Computed values

Ag₂BiNi₂V₂O₁₂As in #142, temperature: 150; Boltzmann equation in r2SCAN+U (remark: without scattering by spins); mean lattice thermal conductivity at 150 K by the Boltzmann equation in r2SCAN+U 1.30 W/(m K); lattice thermal conductivity in its worst direction at 150 K by the Boltzmann equation in r2SCAN+U 1.20 W/(m K); ratio of the best direction's lattice thermal conductivity to the worst's at 150 K by the Boltzmann equation in r2SCAN+U 1.13
GaBAs₂ in #156; DFT (PBEsol) (remark: without LO-TO splitting); highest zone-center phonon frequency 628 cm-1
PbGd in #123; r2SCAN meta-GGA; density 10.65 g/cm³; energy above competing phases 16 meV/atom; cohesive energy 4.06 eV/atom
YPO₄·2H₂O in #15; r2SCAN+rVV10; elastic constant (C11) 201 GPa; elastic constant (C12) 51.1 GPa; elastic constant (C13) 42.4 GPa; elastic constant (C22) 133 GPa; elastic constant (C23) 74.1 GPa; elastic constant (C33) 111 GPa
MnY₄N₅ in #12; r2SCAN meta-GGA; net magnetic moment 0.00 μB/atom
ZnAg₄Y₅ in #123; r2SCAN meta-GGA; colour CIELAB (L*) 73; colour CIELAB (a*) 2; colour CIELAB (b*) 10; colour CIELAB (C*) 10
GeSb (germanium antimonide) in #12; r2SCAN+rVV10; rms displacement at 298 K (Ge, a) 0.129 Å; rms displacement at 298 K (Ge, b) 0.102 Å; rms displacement at 298 K (Ge, c) 0.114 Å; rms displacement at 298 K (Sb, a) 0.124 Å; rms displacement at 298 K (Sb, b) 0.107 Å; rms displacement at 298 K (Sb, c) 0.116 Å
K₂HfF₆ (potassium hexafluorohafnate) in #164; r2SCAN0; electronic permittivity 2.00; lowest optical vibration at Γ -56 cm⁻¹; highest vibration at Γ, with the longitudinal shift 612 cm⁻¹
MgSnBr6 in R-3; EV93; mean electronic relative permittivity 4.402; long-wavelength refractive index (mean over directions) 2.098
RhPt₂CuO₆ in #65; r2SCAN meta-GGA; nearest neighbours (Rh–O) 1.93 Å; nearest neighbours (Pt–O) 2.00 Å; nearest neighbours (Cu–O) 2.12 Å
Pt₄PdY in #187; r2SCAN meta-GGA; colour CIELAB (L*) 83; colour CIELAB (a*) 0.00; colour CIELAB (b*) 3; colour CIELAB (C*) 3
ZrMnFeP2 in F222; AM05; volume 12.6 Å³/atom
galena (lead sulfide) in #225, tungsten interstitial, in the growth that favours it most; r2SCAN+rVV10 with HSE06 band edges (remark: further charges may be stable); formation energy with Fermi level in mid gap 3.54 eV
VF₃·2H₂O in #14; r2SCAN+U+rVV10; volume 9.0 Å³/atom; vs expt.: volume = 9.50 Å³/atom (100 K, diffraction)
SnAu₂Ca₃ in #123; r2SCAN meta-GGA; states at Fermi level with spin-orbit coupling 0.47 per eV per atom
Ba5Hg in C2/m; r2SCAN meta-GGA; formation energy -0.20 eV/atom
TaY₃N₄ in #65; r2SCAN meta-GGA; states at the Fermi level per eV per atom of its element (Y 4d) 0.24; states at the Fermi level per eV per atom of its element (Ta 5d) 0.57; states at the Fermi level per eV per atom of its element (N 2p) 0.083
BiGaCoLa₂ in #123; r2SCAN+rVV10; formation energy -0.67 eV/atom
K₄H₅AsO₁₆S₃ in #2; r2SCAN shifted to the HSE06 gap; refractive index at 589 nm (at 38° from c) 1.51; refractive index at 589 nm (at 37° from a) 1.53; refractive index at 589 nm (at 8° from b) 1.54
Sn₂Cd₂SbP₃ in #5, oxygen atom occupying a phosphorus lattice site, site 2b at 0 0.77 0.5; r2SCAN+rVV10 with HSE06 band edges (remark: further charges may be stable); transition level above valence band (+1/-1) 0.45 eV; transition level below conduction band (+1/-1) 0.35 eV
fischesserite (AuAg₃Se₂), strontium atom occupying a silver lattice site; DD-RSH-CAM; transition level above valence band (+1/0) 0.94 eV; transition level below conduction band (+1/0) 0.00 eV
W₆VTa in #123; r2SCAN meta-GGA; electrons per atom (filled shells, Ta 5d) 4.0; band centre from the Fermi level (filled shells, Ta 5d) -2.59 eV; electrons per atom (filled shells, V 3d) 3.9; band centre from the Fermi level (filled shells, V 3d) -1.72 eV; electrons per atom (filled shells, W 5d) 5.0; band centre from the Fermi level (filled shells, W 5d) -2.65 eV
GaInCuAgTe₄ in #82; r2SCAN+rVV10; elastic constant (C16) 0.6 GPa
Ga₃Pt₂Mg₂ in #12; r2SCAN meta-GGA; elastic constant (C11) 165 GPa; elastic constant (C12) 70.8 GPa; elastic constant (C13) 65.3 GPa; elastic constant (C22) 202 GPa; elastic constant (C23) 93.5 GPa; elastic constant (C33) 176 GPa
MnNaAsO₄ in #62; HSE06 hybrid DFT; calculated band gap 3.61 eV
ScSeF in P63/mmc; DFT-LDA; lowest optical phonon at the zone centre (negative if imaginary) 100.8 cm⁻¹
Ag₃Cu₃Ti₂ in #25; MACE-MPA-0 (machine-learned potential); volume 15.3 Å³/atom
Pb₃Ge₅ in #38, +2.25% biaxial strain in the (010) plane; DFT-LDA; lowest optical phonon at the zone centre (negative if imaginary) 30.65 cm⁻¹
FrPH₂ in #59; r2SCAN+rVV10; electrons per atom (filled shells, P 3p) 4.0; band centre from the valence band top (filled shells, P 3p) -2.24 eV; electrons per atom (filled shells, H 1s) 1.0; band centre from the valence band top (filled shells, H 1s) -6.81 eV
Ga₂ZnIr₄Ni in #123; r2SCAN meta-GGA; plasma frequency 5.05 eV; rms Fermi velocity 5.82 ×10⁵ m/s; resistivity times mean free path 14.1 ×10⁻¹⁶ Ω m²; lowest plasma frequency 4.70 eV; highest plasma frequency 5.22 eV; resistivity times mean free path along best axis 13.1 ×10⁻¹⁶ Ω m²
NaCa2Si3O8(OH) in P-1; r2SCAN meta-GGA; mean electron effective mass 0.49 m_e
ScHfNi2 in Amm2; r2SCAN meta-GGA; plasma frequency 3.99 eV; rms Fermi velocity 4.17 ×10⁵ m/s; resistivity times mean free path 13.3 ×10⁻¹⁶ Ω m²; lowest plasma frequency 3.51 eV; highest plasma frequency 4.29 eV; resistivity times mean free path along best axis 11.3 ×10⁻¹⁶ Ω m²